Simulation summary

Li2MnNi4Ga3 (space group R3m, #160) by r2SCAN => bulk elastic modulus 122 GPa
iron silicon sulfide (space group Fd-3m, #227) by r2SCAN => ρ_calc 3.65 g/cm^3, decomposition energy (negative if stable) 93 meV/atom, energy of cohesion 4.23 eV atom⁻¹
ReO3-type scandium trifluoride by GW (G0W0@PBE) => calculated smallest direct gap 11.41 eV
IrPdP6 (space group C2/m, #12) by r2SCAN => total magnetic moment per atom 0.00 μB/atom
zincblende zinc(II) selenide, (001) biaxial strain, ε = +1% by Stillinger-Weber (force field) => energy difference ΔE with respect to the unstrained lattice 1.319 meV/atom, mean in-plane stress σ∥ (positive = tensile) 0.937 GPa
LiMgCd2 (space group I4/mmm, #139) by r2SCAN => E_f -0.18 eV atom⁻¹
NdAgSe2 (space group R-3m, #166) by r²SCAN+rVV10 (remark: 4f moments left out) => total magnetic moment per atom 0.00 μB/atom
Sr2HfZrS6 (space group I4/m) by PBE (remark: doubtful) => reciprocal of the direction-averaged inverse hole effective mass 0.305 m_0
Nb4SnB2S (space group P-6m2) by PET-OMat => isochoric thermal pressure coefficient γV (ML potential, 300 K) 3.01 MPa/K
MgTi2O2(PO4)2 (space group P-1, #2), gap: G0W0 by the Bethe-Salpeter equation (on r²SCAN's bands, from G0W0's gap) => calculated energy of the lowest optically active exciton (with Eg from G0W0) 3.99 eV
3R-calcium digermanide by PBEsol (remark: without LO-TO splitting) => ω_max(Γ) 226 cm⁻¹
hcp yttrium (space group P6_3/mmc, #194), (0001) biaxial strain, ε = +1.5% by AM05 (remark: without LO-TO splitting) => ω_max(Γ) 161 cm⁻¹
fluorite calcium fluoride by HSE06 => calculated smallest direct band-gap energy Eg,dir 9.72 eV [measured: smallest direct gap 12.1 eV (far-UV reflectance)]
lithium orthoniobate (space group P2_1/m, #11) by HSE06 => calculated band gap 4.79 eV
B2 MgAg (space group Pm-3m), +1.5% biaxial strain in the (001) plane by LDA => density of states within about 0.2 eV of the Fermi energy 0.264 states/eV per atom, ⟨vF⟩ 12.94 10⁵ m/s, energy difference ΔE with respect to the unstrained lattice 1.409 meV/atom
Ruddlesden–Popper Cs2PbBr4 by r²SCAN+rVV10 => ρ_calc 4.29 g/cm^3, decomposition energy (negative if stable) 37 meV/atom, energy of cohesion 3.13 eV atom⁻¹
ZrO2: monoclinic ZrO2 with 3 O removed, in charge state +1, structure 4c6fad by PBEsol => energy change from the start 0.18 eV
LiLu4AlS8 (space group F-43m, #216) by PBE => reciprocal of the direction-averaged inverse hole effective mass 0.593 m_0
LiMgGa (space group P-3m1, #164) by r2SCAN => hyperbolic bandwidth 0.00 eV, CIELAB chroma 2, lightness L* 89, red–green coordinate a* -2, b* 0.00, smallest principal plasma frequency ħω_p 4.85 eV
ScNbO4 (space group I41md) by r2SCAN => ρ_calc 4.70 g/cm^3, decomposition energy (negative if stable) 38 meV/atom, energy of cohesion 6.96 eV atom⁻¹
KNa2VO4 (space group Pmn21) by PBE => ρ_calc 2.50 g/cm^3, decomposition energy (negative if stable) -10 meV/atom, energy of cohesion 4.80 eV atom⁻¹
Cs2PaUO6 (space group Fm-3m, #225) by HSE06 => E_f -3.10 eV atom⁻¹
NaAuSe (space group Cmcm, #63) by r2SCAN => volume per atom 25.2 Å^3/atom
Sr2PtH4 (space group I4/mmm, #139), start: r²SCAN by GW (G0W0@r²SCAN) => calculated band gap 1.71 eV